## Ti2Co3Ge (MgZn2 type, P63/mmc, 12 atoms per cell, x-ray diffraction)
Measured results
cell volume: 155.7 Å³

## AgNO3 (calcite type, R-3c, hexagonal axes, Z = 6, 423 K)
Measured results
cell volume: 391 Å³

## CeOs4B4 (NdCo4B4 type, P42/n, 18 atoms per cell, X-ray diffraction)
Measured results
cell volume: 227.6 Å³

## WSi2 (hexagonal, P6222, 9 atoms per cell)
Measured results
cell volume: 118.3 Å³

## BaTaS3 (hexagonal, BaVS3 type, P63/mmc, Z = 2)
Measured results
cell volume: 233.1 Å³

## GeO2 (C4 (rutile) type, P42/mnm, 6 atoms per cell)
Measured results
cell volume: 55.56 Å³

## Rb3SbSe3 (P213, Z = 4, diffraction)
Measured results
cell volume: 1046 Å³

## Nb5Ga3 (W5Si3 type, I4/mcm, Z = 4)
Measured results
cell volume: 538.5 Å³

## RuSi (Pm-3m, 2 atoms per cell, powder)
Measured results
cell volume: 24.71 Å³

## PbTiO3 (cubic perovskite, Pm-3m, Z = 1)
Measured results
cell volume: 62.15 Å³

## Ni3Sb4(OF)6 (I-43m, 38 atoms per cell)
Measured results
cell volume: 527.1 Å³

## Ag5Cd8 (γ-brass, I-43m, Z = 4)
Measured results
cell volume: 1001 Å³

## ZnH10C4N10Cl2 (C2/c, 108 atoms per cell, 120 K, diffraction)
Measured results
cell volume: 1194 Å³

## Mg2TiO4 (spinel, Fd-3m, Z = 8, polycrystal, quenched from 1200 C)
Measured results
cell volume: 601.4 Å³

## CuH8C4N2O6 (P21/c, Z = 2, 298 K, diffraction)
Measured results
cell volume: 448.5 Å³

## Bi2Ti2O7 (Fd-3m, Z = 8, 295 K, time-of-flight neutron powder diffraction)
Measured results
cell volume: 1118 Å³